GGA-PBE predicts that AlLi2BS4 in Pc has a calculated electronic band gap of 3.37 eV.

vdW-DF3-opt2 gives GaLiS2 in Pmc21 a calculated electronic band gap of 2.18 eV. In the lab, GaLiS2 (Pna21) shows a band gap of 4.15 eV.

HSE predicts that NiAuF6 in R-3 has a calculated electronic band gap of 2.08 eV.

GGA-PBE gives Cs6OCl4 in R-3c ((0001) biaxial strain, ε = -2%) a calculated electronic band gap of 2.13 eV.

HSEsol gives YNiSb in F-43m (+2.4% biaxial strain in the (001) plane) a calculated electronic band gap of 0.30 eV.

r²SCAN predicts that Pd2Th3 in R-3 has a calculated electronic band gap of 0.00 eV.

HSE gives B3N2As in I-4m2 a calculated electronic band gap of 1.62 eV.

r²SCAN gives cubic ReO3 in Pm-3m (-3% biaxial (111) strain at constant perpendicular cell length) a calculated electronic band gap of 0.00 eV. When unstrained ReO3 (Pm-3m) is measured, the band gap is 0 eV (a metal, no gap).

GW (G0W0@r2SCAN) gives Janus SnSeS in P3m1 a calculated electronic band gap of 1.81 eV. Measurements on SnSeS (alloy, P-3m1) find a band gap of 1.59 eV (nanostructure, diffuse reflectance).

r2SCAN+rVV10 predicts that wurtzite ZnSe in P63mc has a calculated electronic band gap of 1.96 eV. Experiment gives it a band gap of 2.83 eV (wurtzite).

r²SCAN predicts that MoTaS in P4/nmm has a calculated electronic band gap of 0.00 eV.

HSE06@PBE gives B2NP in P-4m2 (+1% uniaxial strain along [001], other dimensions held) a calculated electronic band gap of 1.41 eV.